r²SCAN run on Y8Pd2Zn (space group C2/m) finished: magnetic moment = 0.04 μ_B/atom
GGA-PBEsol run on ordered AlP0.5Sb0.5 (space group R3m), ε_biax = +2.4% in the (0001) plane, all other strains zero finished: E(ε) − E(0) = 13.17 meV/atom, ⟨σ∥⟩ (tension positive) = 3.417 GPa
r²SCAN+U+rVV10 run on KCo2PdCl8 (space group P-1) finished: energy above the convex hull = 103 meV/atom, calculated density = 3.17 g cm⁻³
r²SCAN+D4 run on Sr3Cr2O8 (space group R-3m) finished: lattice parameter a = 5.547 Å, c-axis length = 20.134 Å [lab value: a = 5.562, c = 20.221 Å (diffraction)]